K3LiSiO4 [P21/c] | r²SCAN | density of states effective mass for electrons 0.50 m₀ | effective density of states for electrons at T = 300 K 8.9e+18 cm^-3 | energy of the next conduction band above the lowest one 1.30 eV | m_h* 15 m₀ | valence-band density-of-states effective mass 11 m₀ | effective density of states in the valence band at 300 K 9.5e+20 cm^-3
ScPd6Ag [P4/mmm] | r²SCAN | worst-axis resistivity scaling figure of merit ρ_0 × λ 12.8 ×10⁻¹⁶ Ω m²
yttrium orthosilicate [P21/c], Mg-on-Y substitution, site 4e at 0.03 0.13 0.23 | r2SCAN with HSE06 band edges (remark: further charges may be stable) | (0/−1) charge transition level above the VBM 1.24 eV | (0/−1) charge transition level below the CBM 5.28 eV
C11H23Cl2NSi2Ti [P-1] | r2SCAN+rVV10 shifted to the HSE06 gap | refractive index n at 45° from [100] (λ = 589 nm) 1.76 | refractive index n at 48° from [100] (λ = 589 nm) 1.77 | n at 589 nm along the indicatrix axis 32° from the crystallographic c axis 1.81
Y2MnSi [Amm2] | r²SCAN | Y 4d partial density of states at the Fermi level per eV per Y atom 0.83 | Mn 3d partial density of states at the Fermi level per eV per Mn atom 0.59 | Si 3p partial density of states at the Fermi level per eV per Si atom 0.19
CmPt2 [Fd-3m] | WC | net magnetization 2.31 Bohr magnetons per atom
Rb2(H3PO4)(SeO4) [Pc], mobile holes (h⁺) | HSE06 + SOC (remark: The holes are so heavy that they may hop rather than move in bands, which the calculation assumes) | absolute Seebeck coefficient S(T = 300 K) at doping level N = 1e+18 cm⁻³ 736 uV/K | absolute Seebeck coefficient S(T = 300 K) at doping level N = 1e+19 cm⁻³ 538 uV/K | absolute Seebeck coefficient S(T = 300 K) at doping level N = 1e+20 cm⁻³ 339 uV/K | absolute Seebeck coefficient S(T = 300 K) at doping level N = 1e+21 cm⁻³ 141 uV/K
Hf2Pt2AlBi [I-42d] | r²SCAN (remark: without LO-TO splitting) | highest-frequency Γ mode without LO–TO splitting 299 cm^-1
Nb2NiOsSn2 [I-42d], 189Os Mössbauer spectrum | r²SCAN | Os IS (vs. 189Ir source) -0.92 mm/s
LuTa3O9 [P21/m] | r²SCAN | energy above the ground-state hull 5 meV/atom | atomization energy per atom 7.42 eV per atom | ρ 9.07 g/cc | formation energy E_f calculated with spin–orbit coupling (SOC) -3.281 eV per atom
Cs2KRuF6 [Fm-3m] | r²SCAN | V_zz at the Cs nucleus 1.54 ×10²¹ V/m² | Cs-site field-gradient asymmetry parameter 0.00 | absolute value of eQV_zz/h at the cesium nucleus 0.127 MHz | frequency of the uppermost Cs NQR line 0.027 MHz | V_zz at the K nucleus -0.43 ×10²¹ V/m² | K-site field-gradient asymmetry parameter 0.00
Cd4SSe2Te [R3m] | PET-OMat-S (machine-learned potential) | heat of formation -0.57 eV per atom
I-4 Ni3P(101) on P63/mmc Hf(0001) | r2SCAN+rVV10 | work of separation 4.49 J/m² | d_min (film–substrate) 2.47 Å | work function of Ni3P minus that of Hf 0.37 eV
NiRuRhIr [R3m] | r²SCAN | net magnetization 0.00 Bohr magnetons per atom
tolbachite (CuCl2) [C2/m] | r2SCAN+rVV10 | vibrational Helmholtz energy A_vib at 50 K 32 meV/atom | vibrational Helmholtz energy A_vib at 100 K 28 meV/atom | vibrational Helmholtz energy A_vib at 200 K 8 meV/atom | vibrational Helmholtz energy A_vib at 298 K -23 meV/atom | vibrational Helmholtz energy A_vib at 600 K -158 meV/atom | vibrational Helmholtz energy A_vib at 1000 K -398 meV/atom
KInRuH6 [P312] | MACE-MPA-0 (machine-learned potential) | elastic stiffness c11 114.8 GPa | elastic stiffness c12 66.57 GPa | elastic stiffness c13 15.34 GPa | elastic stiffness c33 44.83 GPa | elastic stiffness c44 -1.61 GPa
orthorhombic perovskite NdRhO3 | r²SCAN | electron Fröhlich coupling constant 1.84 | electron-polaron binding energy E_b 86 meV | polaron-renormalized electron effective mass 4.0 m₀ | Fröhlich α (holes) 1.30 | h⁺ polaron binding energy 60 meV | hole effective mass including the polaron correction 2.3 m₀
Ba3Sr2LaTe6 [C2/m] | r2SCAN+rVV10 | stiffness coefficient c46 -6.8 GPa
La5CoAu2 [Pbam] | rMS-RPBEl | density of states within about 0.4 eV of the Fermi energy 1.029 states/eV per atom
alpha-PbO2-type GeO2 [Pbcn], +4.5% shear strain between [010] and [100] | GGA-PBEsol | lowest optical-branch frequency at the BZ center (negative for an imaginary mode) 184.9 cm^-1 | relative permittivity ε_r (electronic contribution, averaged over directions) 4.600 | n_∞ (orientational average) 2.145; vs lab value: unstrained GeO2 (P42/mnm): electronic permittivity 4.1 (in the basal plane); unstrained GeO2 (amorphous): refractive index 1.607 (at 589 nm)
La3Cu3BiSb3 [R3c], (21-31) facet | r²SCAN (remark: may be polar) | surface energy γ 1.00 J/m²
HfZr2Ru3 [P4/mmm], -4.5% uniaxial strain along [001] | LDA | density of states within about 0.2 eV of the Fermi energy 0.353 states/eV per atom
MnTi2GeO6 [P-1] | r2SCAN+U | ρ 4.55 g/cc | energy relative to the most stable decomposition products 41 meV/atom
Rb2ScInO4 [P-3m1] | HSE | calculated minimum direct band gap 4.21 eV | bandgap calculated with spin–orbit coupling (SOC) 4.20 eV